r²SCAN gives CuAuF4 (P-1) (at T = 300 K) a phonon frequency below which 50% of the heat is carried for a grain size of 100 nm of 46 cm^-1 and a phonon frequency below which 90% of the heat is carried for a grain size of 100 nm of 195 cm^-1. r2SCAN+rVV10 predicts that Ta3Ru5B2(2 1 1) (P4/mbm) has a γ_surf of 3.57 J m⁻². HSE06 + spin-orbit coupling predicts that holes in YAlC (Cmcm) has a Seebeck coefficient at 900 K and a carrier concentration of 1e+18 cm⁻³ of -17 μV/K, a Seebeck coefficient at 900 K and a carrier concentration of 1e+19 cm⁻³ of -17 μV/K, a Seebeck coefficient at 900 K and a carrier concentration of 1e+20 cm⁻³ of -17 μV/K and a Seebeck coefficient at 900 K and a carrier concentration of 1e+21 cm⁻³ of 1 μV/K. r²SCAN gives Ca3Pt2Au (P4/mmm) an average Bader volume per Ca atom of 12.9 Å3, an average Bader volume per Pt atom of 30.1 Å3 and an average Bader volume per Au atom of 31.5 Å3. r²SCAN predicts that HoCo2Si2(1 0 3) (I4/mmm) (Co termination above Si) has a vacuum work function of 4.19 eV. r2SCAN with HSE06 band edges predicts that a vacancy on the Si sublattice (V(Si)) in cubic perovskite SrSiO3 (in the growth limit that most favours this defect) has an E_f(q = -4, EF = E_VBM) of 10.53 eV. r²SCAN predicts that laffittite (AgHgAsS3) has an elastic stiffness constant C44 of 15.6 GPa, an elastic stiffness constant C55 of 13.6 GPa, an elastic stiffness constant C66 of 19.5 GPa, an elastic stiffness constant C15 of 5.1 GPa, an elastic stiffness constant C25 of -6.7 GPa and an elastic stiffness constant C35 of -6.6 GPa. r2SCAN with HSE06 band edges predicts that a N-on-B antisite defect (N(B)) in monoclinic Li3BN2 (in the growth limit that most favours this defect) has an E_f(q = +1, EF = E_VBM) of 0.47 eV, an E_f(q = 0, EF = E_VBM) of 2.15 eV, an E_f(q = -1, EF = E_VBM) of 5.67 eV, an E_f(q = -2, EF = E_VBM) of 9.46 eV and an E_f(q = -3, EF = E_VBM) of 13.49 eV. r2SCAN+rVV10 predicts that the α-Co2Si(001)/monoclinic HgCdO2(11-1) interface (remark: this method failed a lab check: work of separation) has an interfacial work of separation of 2.03 J m⁻². r2SCAN+rVV10 gives Ba4ZnIn (P4/mmm) a shortest Ba–Zn bond length of 3.50 angstrom and a shortest Ba–In bond length of 3.59 angstrom. r2SCAN+rVV10 predicts that Cd3PI2Br (Pm) has an average Bader volume per Cd atom of 23.2 Å3, an average Bader volume per P atom of 30.2 Å3, an average Bader volume per I atom of 49.0 Å3 and an average Bader volume per Br atom of 39.9 Å3. r²SCAN gives HfSi2 (Fddd) a magnetization M of 0.00 μ_B/atom. r²SCAN predicts that RuRh4Al5 (P4/mmm) has a bulk resistivity times mean free path along the axis where the product is largest of 24.1 ×10⁻¹⁶ Ω m². r2SCAN+D3(BJ) predicts that orthorhombic Sb2Se3 (Pnma) (-2% uniaxial strain along [001]) has a lowest zone-center optical phonon frequency (negative if imaginary) of 16.50 cm^-1. r²SCAN predicts that the Hf 4f core level of HfZrO4 (P-4m2) (reference: hafnium, in space group 194) has an EB referred to the valence-band maximum (VBM) of 14.17 eV, a binding energy shift ΔEB of -0.03 eV, a core-level shift in the initial-state approximation of -1.91 eV and a core-hole screening contribution to the binding energy shift of 1.88 eV. When ZrSiO4 (I41/amd) is measured, the shear modulus is 108.92 GPa (zircon, single crystal, 298 K, Hill average from single-crystal elastic constants, ultrasonic pulse), the Young's modulus is 206 GPa (zircon), the Poisson's ratio is 0.25 (zircon, 298 K), the C11 is 424.4 GPa (zircon), the C12 is 69.7 GPa (zircon, single crystal, 298 K, nonmetamict) and the C13 is 154.2 GPa (zircon, single crystal, set ii of three). PBEsol gives zircon-type ZrSiO4 an aggregate shear modulus of 101 GPa, a Young's modulus (isotropic average) of 264 GPa, an isotropic Poisson ratio ν of 0.300, a C11 of 403 GPa, a C12 of 67.2 GPa and a C13 of 150 GPa. r²SCAN gives HfCuSn2 (P4/nmm) a 5p orbital population per Sn atom (occupied states) of 2.9 and an occupied Sn 5p band centre relative to EF of -3.39 eV. r²SCAN gives CuCd2GaSe4 (I-42m) an electron-phonon contribution to the band gap temperature coefficient at 300 K (fixed lattice) of -0.12 meV/K, a band gap ZPR at fixed lattice parameters of -34 meV and a fixed-lattice el-ph ΔEg(300 K) including ZPR of -58 meV. r²SCAN gives Ag2SeS3 (Cc) a specific heat capacity at constant volume cV (T = 298 K) of 0.357 J/g·K. When AuAl (P21/m) is measured, the density is 11 g/cm³ (distorted MnP (B31) type, X-ray density, Guinier X-ray diffraction). r²SCAN gives AuAl (P21/m) a lattice parameter a of 6.363 angstrom, a b lattice parameter of 3.358 angstrom, a c of 6.410 angstrom, a ρ_calc of 10.87 g/cm3, a nearest-neighbor distance averaged over all atoms of 2.600 angstrom and an angle between the a and c axes of the conventional cell of 92.69 °. r2SCAN+rVV10 shifted to the HSE06 gap gives C13H18ClNO2 (P-1) a n∞ of 1.77, a clamped-ion dielectric permittivity ε(∞) of 3.13, a refractive index at 589 nm of 1.83, an optical birefringence (λ → ∞) of 0.439, a birefringence value (Δn) at λ = 589 nm of 0.542 and an Abbe number Vd of 16. r2SCAN+rVV10 predicts that the cubic TaN(100)/hexagonal C(0001) interface has an interfacial work of separation of 0.662 J m⁻², a shortest nearest-neighbour distance across the interface of 3.06 angstrom and a work function difference (TaN minus C) of -1.02 eV. r²SCAN gives MnAg2Au5 (I4/mmm) (remark: metallic, and in good metals electrons carry most of the heat) a B/G ratio of 4.54, a longitudinal wave velocity of 3.37 km s⁻¹, a transverse sound velocity of 1.39 km s⁻¹, an average sound speed v_avg of 1.57 km s⁻¹, a Debye characteristic temperature of 181 K and a minimal lattice thermal conductivity (k_min) of 0.51 W/(m·K). r²SCAN predicts that Cu2InF6 (Pnnm) has an effective mass of electrons of 7.00 m0. r2SCAN+rVV10 predicts that K2NpZr2S6 (C2/m) has a N(EF) with SOC of 0.39 per eV per atom. r2SCAN+rVV10 predicts that Na6MnTe4(11-20) (P63mc) (Na (out of NaTe) termination above Te (out of NaTe) and Na, from the bulk band edges) has a conduction band minimum below the vacuum level of 1.52 eV. PBEsol+D3(BJ) predicts that BeHg3Te4 (P-4m2) has a lowest zone-center optical phonon frequency (negative if imaginary) of 10.20 cm^-1. PBEsol gives TlInSn2Bi2 (P1) a mean atomic volume of 28.4 Å³/atom. Measurements on Sr2Nb2O7 (Cmc21) find a volume of 13.58 Å³/atom (diffraction). r²SCAN gives Sr2Nb2O7 (P21) a mean atomic volume of 13.8 Å³/atom. PET-MAD-S 1.6 (machine-learned potential) predicts that TaNbAs2P2 (P-1) has an arithmetic mean of the Voigt and Reuss shear moduli of 82.65 GPa, a modulus of elasticity (Hill average) of 204.0 GPa, a frequency of the highest optical mode at Γ in the computed cell of 339.9 cm^-1, an alloy formation enthalpy from the C2/m parent compounds NbAsP and TaAsP of 1.195 meV/atom, a Poisson's ratio νH in the Hill approximation of 0.234 and a longitudinal sound speed in the polycrystalline material of 5.511 km s⁻¹. r2SCAN+rVV10 gives Y4In3Te8 (C2/m) a free-carrier plasma frequency of 1.77 eV, a vF,rms of 2.82 ×10⁵ m/s, an electrical resistivity times electron MFP of 48.7 ×10⁻¹⁶ Ω m², a smallest principal plasma frequency of 1.01 eV, a Drude plasma energy (maximum over directions) of 2.07 eV and a best-axis ρλ of 36.8 ×10⁻¹⁶ Ω m². r²SCAN gives YScO3 (P63cm) an elastic stiffness constant C11 of 250 GPa, an elastic stiffness constant C12 of 125 GPa, an elastic stiffness constant C13 of 107 GPa, an elastic stiffness constant C33 of 280 GPa and an elastic stiffness constant C44 of 87.4 GPa.